Crystal; Space group; System; Functional; Remark; Result; expt.
NbCuF6; R-3, No. 148; -; r2SCAN; -; "distance between the nearest niobium and fluorine atoms 1.92 Å; distance between the nearest copper and fluorine atoms 2.13 Å"; -
amorphous W36Nb31Ta28Pb5 oxide; -; -; r²SCAN+rVV10; "a learned potential made the glass; the cells have voids"; "longitudinal sound velocity v_l 3.25 km s⁻¹; transverse sound velocity v_t 1.86 km s⁻¹"; -
ULiCsF8; I-4, No. 82; -; r²SCAN shifted to the HSE06 gap; -; "ordinary refractive index at 589 nm 1.61; c-axis refractive index at 589 nm 1.65"; -
Ag5Pt; Cmmm, No. 65; -; r2SCAN; -; atomic volume 16.8 Å3/atom; -
rutile titanium(IV) oxide; P4_2/mnm, No. 136; hydrogen interstitial defect (H_{i}), at the defect's most favorable μ limit; r²SCAN with HSE06 band edges; further charges may be stable; formation energy with the Fermi level at midgap -0.15 eV; -
Pd5LaCaSi2; P4/mmm, No. 123; -; r2SCAN; -; density of electronic states at ε_F 0.42 per eV per atom; -
SrCu2SiS4; I-42m; -; r2SCAN; -; atomic volume 19.7 Å3/atom; -
Ti3Bi6TeO18; P1, No. 1; -; r2SCAN; -; effective mass of electrons 1.20 m_e; -
RuCo3Ta2; P6_3/mmc, No. 194; -; r2SCAN; -; "maximum spin moment within an atomic sphere 1.51 μB; energy change from the most favourable altermagnetic order to the most favourable competing order -62 meV per magnetic atom"; -
MgSc2P2; P4/mbm, No. 127; -; r2SCAN; -; "Mg quadrupolar coupling constant C_Q (absolute value) 3.88 MHz; highest Mg NQR frequency 1.17 MHz; phosphorus electric field gradient (V_zz) 2.29 ×10²¹ V/m²; (V_xx − V_yy)/V_zz at the P site 0.18"; -
SrTeO4 (strontium tellurate); I4_1/a, No. 88; -; r2SCAN; -; "G 36.5 GPa; Young's modulus 94.0 GPa; Poisson's ratio σ 0.29; ρ_calc 5.20 g/cc; inverse volume compressibility 73.1 GPa; universal anisotropy index A^U 0.54"; -
Nb3La on amorphous Al2O3; -; -; r²SCAN with HSE06 band edges; "a learned potential made the glass; doubtful"; hole barrier height 4.952 eV; -
Au2O3; Fdd2; O vacancy, site 8a at 0 0 0.06, in equilibrium with the phases into which the crystal would decompose; r²SCAN with HSE06 band edges; -; "defect formation energy ΔH_D,q (q = 0, E_F = E_V) 0.61 eV; defect formation energy ΔH_D,q (q = -1, E_F = E_V) 2.56 eV; defect formation energy ΔH_D,q (q = -2, E_F = E_V) 5.96 eV"; -
SrPbO3; I4/mcm; -; r2SCAN; -; E_f -1.90 eV atom⁻¹; SrPbO3 (Pnma): formation enthalpy -1.968 eV/atom (powder, 298.15 K, isoperibol solution calorimetry in 6M HCl)
Pb3O5; Cmce, No. 64; -; r2SCAN; -; "average Bader volume per Pb atom 17.2 Å3; average Bader volume per O atom 14.1 Å3"; -
Tl2Ba2Ca3Cu4O12 (TBCCO-2234); I4/mmm, No. 139; -; r2SCAN; -; magnetic moment 0.00 Bohr magnetons per atom; -